{"formula": "Ti-Fe-Co compound Ti4FeCo", "sg": "No. 123", "xc": "DFT (r2SCAN)", "magnetisation [T]": 0.15, "spin polarisation at Fermi level [%]": -3}
{"formula": "Cr2Mn2Fe2GeSi", "sg": "P-4m2", "xc": "DFT (r2SCAN)", "magnetisation [T]": 0.60, "spin polarisation at Fermi level [%]": -55}
{"formula": "Ta-Nb-Mn compound TaNb3Mn8", "sg": "No. 1", "xc": "DFT (r2SCAN)", "magnetisation [T]": 0.033, "spin polarisation at Fermi level [%]": 24}
{"formula": "CeMg2Ni9", "sg": "R-3m", "xc": "DFT (r2SCAN)", "magnetisation [T]": 0.19, "spin polarisation at Fermi level [%]": -55}
{"formula": "Fe-Ni-Pd compound Fe3Ni7Pd2", "sg": "No. 12", "xc": "DFT (r2SCAN)", "magnetisation [T]": 1.21, "spin polarisation at Fermi level [%]": -68}
{"formula": "Sc-Zn-Al compound Sc12ZnAl3", "sg": "No. 123", "xc": "DFT (r2SCAN)", "magnetisation [T]": 0.21, "spin polarisation at Fermi level [%]": 65}
{"formula": "Ti-Ni-Zn compound Ti2Ni3Zn2", "sg": "No. 166", "xc": "DFT (r2SCAN)", "magnetisation [T]": 0.083, "spin polarisation at Fermi level [%]": 50}
{"formula": "SrCa7Mn7TiO21", "sg": "No. 1", "xc": "r2SCAN+U", "magnetisation [T]": 0.50, "spin polarisation at Fermi level [%]": 100}
{"formula": "hexagonal potassium hexafluorochromate(IV)", "xc": "r2SCAN+U", "magnetisation [T]": 0.18}
{"formula": "CoPd", "sg": "P4/mmm", "xc": "DFT (r2SCAN)", "magnetisation [T]": 1.06, "spin polarisation at Fermi level [%]": -64, "observed": "CoPd (alloy, Fm-3m): saturation moment per atom = 1.165 μB (magnetic induction)"}
{"formula": "magnesium titanium oxide (MgTi2O4)", "sg": "No. 1", "xc": "r2SCAN+U", "magnetisation [T]": 0.15}
{"formula": "Fe2Ni3Ga", "sg": "P-3m1", "xc": "DFT (r2SCAN)", "magnetisation [T]": 1.27, "spin polarisation at Fermi level [%]": -61}
{"formula": "CsNa2PuF6", "sg": "R3", "xc": "DFT (r2SCAN)", "magnetisation [T]": 0.34}
{"formula": "YbO(OH) (ytterbium oxyhydroxide)", "sg": "No. 62", "xc": "DFT (r2SCAN)", "magnetisation [T]": 0.25}
{"formula": "Sr2FeAlO6", "sg": "P4/mmm", "xc": "r2SCAN+U", "magnetisation [T]": 0.44, "spin polarisation at Fermi level [%]": -43}
{"formula": "lanthanum yttrium antimonide (La3YSb2)", "sg": "No. 72", "xc": "r2SCAN+rVV10", "magnetisation [T]": 0.085, "spin polarisation at Fermi level [%]": -7}
{"formula": "rubidium mercury fluoride (Rb5Hg2F12)", "sg": "No. 12", "xc": "DFT (r2SCAN)", "magnetisation [T]": 0.091, "spin polarisation at Fermi level [%]": -95}
{"formula": "RhF4 (rhodium tetrafluoride)", "sg": "No. 43", "xc": "DFT (r2SCAN)", "magnetisation [T]": 0.19}
{"formula": "bunsenite (nickel(II) oxide)", "xc": "r2SCAN+U", "magnetisation [T]": 0.00, "lead of parallel spins over the best other order [meV per magnetic atom]": -110}
{"formula": "manganese chromium vanadium oxide (Mn3Cr3V2O16)", "sg": "No. 1", "xc": "r2SCAN+U", "magnetisation [T]": 0.79}
{"formula": "Eu2Zn2O2SeS", "sg": "No. 156", "xc": "DFT (r2SCAN)", "magnetisation [T]": 1.05, "spin polarisation at Fermi level [%]": 89}
{"formula": "iron indium uranium selenide (FeInUSe3)", "sg": "No. 63", "xc": "r2SCAN+rVV10", "magnetisation [T]": 0.076, "spin polarisation at Fermi level [%]": -100}
{"formula": "LaY2Ni9", "sg": "R-3m", "xc": "DFT (r2SCAN)", "magnetisation [T]": 0.11, "spin polarisation at Fermi level [%]": -39}
{"formula": "potassium tantalum fluoride (K2TaF6)", "sg": "No. 136", "xc": "DFT (r2SCAN)", "magnetisation [T]": 0.067}
{"formula": "RbTl2PuI6", "sg": "R3", "xc": "r2SCAN+rVV10", "magnetisation [T]": 0.12}
{"formula": "CuSiF6·4H2O", "sg": "No. 14", "xc": "r2SCAN+rVV10", "magnetisation [T]": 0.068}
{"formula": "MnGeTeO6", "sg": "No. 150", "xc": "r2SCAN+U+rVV10", "magnetisation [T]": 0.00, "lead of parallel spins over the best other order [meV per magnetic atom]": -9}
{"formula": "SrNiIO6", "sg": "No. 5", "xc": "DFT (r2SCAN)", "magnetisation [T]": 0.096}
{"formula": "Co4Ni15Pt", "sg": "P4/mmm", "xc": "DFT (r2SCAN)", "magnetisation [T]": 1.04, "spin polarisation at Fermi level [%]": -74}
{"formula": "calcium antimonide (Ca5Sb2)", "sg": "No. 15", "xc": "r2SCAN+rVV10", "magnetisation [T]": 0.098, "spin polarisation at Fermi level [%]": 84}
{"formula": "calcium europium iodide (Ca2EuI6)", "sg": "No. 12", "xc": "r2SCAN+rVV10", "magnetisation [T]": 0.22}
{"formula": "Ti-Ni-Rh compound Ti2Ni5Rh", "sg": "No. 55", "xc": "DFT (r2SCAN)", "magnetisation [T]": 0.068, "spin polarisation at Fermi level [%]": -70}